According to r2SCAN+U, TbNi(SO4)(OH)3 (space group P212121, No. 19) has an effective density of states at the valence band edge at 300 K of 3.4e+20 cm⁻³, a splitting between the top valence band and the next same-spin band of 0.00 eV and a ΔE to VB top of opposite spin of 0.75 eV. According to Tersoff (force field), ZnO (space group F-43m, No. 216) (-0.8% axial strain in the [110] direction) (remark: without LO-TO splitting) has a highest phonon wavenumber at q = 0 (without LO–TO splitting) of 678 cm^-1. Experimentally, ZnO (P63mc) has a highest zone-centre phonon of 552 cm⁻¹ (the silent B1 mode, at 10 K, by inelastic neutron scattering, on a single crystal). According to r2SCAN with spin–orbit coupling, KSbSe2 (space group P-1, No. 2) has a magnitude of the valence-band spin splitting of 0.00 meV, a spin-splitting parameter α of the valence band of 0.00 eV Å, a SOC-induced conduction-band spin splitting of 0.00 meV and a spin-splitting coefficient α for conduction electrons of 0.00 eV Å. According to r²SCAN, BaTaO2N (space group P4mm, No. 99) has an incompressibility of 129 GPa. At the rev-vdW-DF2 level, Ba2IrZnN (space group P4/mmm, No. 123) shows an incompressibility of 62 GPa. At the r2SCAN+U level, Ba2MnHfO6 (space group Fm-3m, No. 225) (at T = 300 K) shows a frequency at which the normalised accumulated lattice thermal conductivity reaches 50% of 66 cm^-1 and a frequency at which the normalised accumulated lattice thermal conductivity reaches 90% of 241 cm^-1. At the r2SCAN+rVV10 with HSE06 band edges level, substitutional barium on the cesium site (Ba_Cs) in Cs2RbGe2Br7 (space group C2/m, No. 12) (remark: further charges may be stable) shows a (0/+) defect level above the top of the valence band of 1.43 eV and a (0/+) defect level below the bottom of the conduction band of 0.34 eV. At the r2SCAN with spin–orbit coupling level, hole carriers in BaAuP (space group P63/mmc, No. 194) (remark: The undoped crystal's own electrons and holes change the coefficient by 10 μV/K or more up to 10²⁰ per cm³ at 300 K, up to 10²⁰ at 600 K and up to 10²⁰ at 900 K, and the second set's often at heavier doping and lower temperature too. Those values, of which some even have their sign reversed, hang on the overlap, and on giving electrons and holes the same relaxation time. r2SCAN can close a real gap) shows a (S²σ/τ)_max at T = 300 K of 3.5 ×10¹⁰ W/(m K² s), a (S²σ/τ)_max at T = 600 K of 14 ×10¹⁰ W/(m K² s) and a (S²σ/τ)_max at T = 900 K of 28 ×10¹⁰ W/(m K² s). According to PET-OMat-S (machine-learned potential), W5Ag (space group Cmmm, No. 65) has a G_H of 80.81 GPa, a Young's modulus (Voigt–Reuss–Hill average) of 218.9 GPa, a Poisson's ratio (Hill) of 0.354, a polycrystalline P-wave velocity of 4.548 km s⁻¹, a transverse acoustic velocity v_T in polycrystalline form of 2.159 km s⁻¹ and an elastic-constant Debye temperature T_D of 284.6 K. At the r²SCAN level, K3Sc2InO6 (space group C2/m, No. 12) shows an effective electron mass at 2° to the a direction of 0.46 m_e, a m_e* along b of 0.47 m_e and a conduction-band effective mass at 2° from the normal to the (001) plane of 0.65 m_e. At the r²SCAN level, MgZr2Ir3 (space group P4/mmm, No. 123) shows a C11 of 239 GPa, a C12 of 119 GPa, a C13 of 142 GPa, a C33 of 227 GPa, a C44 of 70.9 GPa and a C66 of 79.3 GPa. According to GGA-PBEsol, Lu5BiSe4 (space group Immm, No. 71) has a density of states within about 0.2 eV of the Fermi energy of 0.422 states/eV per atom, a G_H of 32.18 GPa, a Young's modulus (Voigt–Reuss–Hill average) of 85.54 GPa, a Poisson's ratio (Hill) of 0.329, a polycrystalline P-wave velocity of 3.527 km s⁻¹ and a transverse acoustic velocity v_T in polycrystalline form of 1.780 km s⁻¹. At the r²SCAN level, Ba3Sn4Bi (space group I4/mcm, No. 140) shows an interband part of Im ε(ω) at a photon energy of 3 eV of 13 and an interband part of Im ε(ω) at a photon energy of 5 eV of 6.8. At the r²SCAN level, Sr2Bi2O5 (space group Pnma, No. 62) (at T = 300 K) shows a median group speed of heat-carrying modes in the direction of poorest heat conduction of 1.2 km s⁻¹ and a median phonon lifetime (heat-carrying modes, minimum-κ direction) of 24 ps. According to r²SCAN, Sr2Pt4In3Ge (space group P-4m2, No. 115) has a resistivity–mean free path product along the worst axis of 39.1 ×10⁻¹⁶ Ω m². According to r2SCAN+rVV10, Tl4YNp3Se8 (space group R-3m, No. 166) has an effective hole mass parallel to the ab plane of 0.68 m_e and a m_h* along c of 8.1 m_e. At the r2SCAN+rVV10 level, a film of ZrIr3(100) on LiF(100) shows a shortest distance across the interface of 2.41 Å and an interface dipole potential of 2.25 eV. According to r2SCAN+rVV10, Sr4PtO6 (space group R-3c) has a total magnetic moment per atom of 0.00 Bohr magnetons per atom. At the r²SCAN level, Ni3InSn5 (space group C2/m) shows a Sn 5s PDOS per atom integrated over occupied states of 1.6, a DOS-weighted average of E − E_F over occupied Sn 5s states of -7.33 eV, a Sn 5p PDOS per atom integrated over occupied states of 2.5 and a DOS-weighted average of E − E_F over occupied Sn 5p states of -3.21 eV. At the r²SCAN level, Ce2RhSi3 (space group P6/mmm, No. 191) shows a saturation magnetic polarisation J_s of 0.12 T and a spin polarisation at the Fermi level of 56 %. At the r²SCAN level, Nb5N6 (space group P63/mcm, No. 193) shows a crystal density of 7.45 g/cm^3, an energy above the lowest-energy combination of other phases of -33 meV/atom, a cohesive energy of 6.82 eV atom⁻¹ and a DOS at E_F of 0.41 per eV per atom. According to r2SCAN+rVV10, RbTbCdTe3 (space group Cmcm) (remark: 4f levels left out) has an E_hull of 0.0 meV/atom, a crystal density of 5.82 g/cm^3 and a formation energy with SOC of -1.265 eV atom⁻¹. According to r2SCAN with spin–orbit coupling, SmIrSi3 (space group I4mm, No. 107) (remark: The undoped crystal's own electrons and holes change the coefficient by 10 μV/K or more up to 10²¹ per cm³ at 300 K, up to 10²¹ at 600 K and up to 10²¹ at 900 K, and the second set's often at heavier doping and lower temperature too. Those values hang on the overlap, and on giving electrons and holes the same relaxation time. In the DFT code and without spin-orbit coupling, HSE06 gives these bands no gap) has a Seebeck coefficient along a at zero doping and T = 300 K of 1 uV/K, a Seebeck coefficient along a at zero doping and T = 600 K of 2 uV/K, a Seebeck coefficient along a at zero doping and T = 900 K of 2 uV/K, an intrinsic S_cc(300 K) of 3 uV/K, an intrinsic S_cc(600 K) of 8 uV/K and an intrinsic S_cc(900 K) of 12 uV/K. According to r²SCAN, BaCu2InS4 (space group I-42m) has a Ba-5d N(E_F) per eV per Ba atom of 0.082, a Cu-3d N(E_F) per eV per Cu atom of 0.55, an In-5s N(E_F) per eV per In atom of 0.006, an In-5p N(E_F) per eV per In atom of 0.047 and a S-3p N(E_F) per eV per S atom of 0.35.